wurtzite AlN [P63mc], at 20 GPa by PET-OMAD-S (machine-learned potential) → Hill shear modulus 112.3 GPa, E_VRH 296.2 GPa, stiffness matrix element C11 451.7 GPa, stiffness matrix element C12 214.7 GPa, stiffness matrix element C13 182.7 GPa, stiffness matrix element C33 397.1 GPa; vs experimental value: AlN (P63mc) at ambient pressure: shear modulus 135 GPa (isotropic average of measured elastic constants), Young's modulus 320 GPa (295 K, ultrasonic pulse-echo overlap), C12 149 GPa, C13 100 GPa, C33 388.5 GPa (single crystal, ultrasonic pulse-echo); AlN (wurtzite, P63mc) at ambient pressure: C11 390 GPa
aluminium antimonide (AlSb) by CHGNet 0.3.0+D3(BJ) (machine-learned potential) → Hill shear modulus 1.69 GPa, E_VRH 5.01 GPa, stiffness matrix element C11 54.65 GPa, stiffness matrix element C12 54.01 GPa, stiffness matrix element C44 4.20 GPa, Poisson's ratio ν_H in the Hill approximation 0.485; vs experimental value: shear modulus 31.1 GPa (zincblende, isotropic polycrystal average), Young's modulus 83 GPa (polycrystal, 298 K), C11 87.69 GPa (zinc blende, 300 K), C12 44.27 GPa (single crystal, 300 K), C44 41.55 GPa (sphalerite, 300 K, ultrasonic wave propagation), Poisson's ratio 0.33 (zincblende)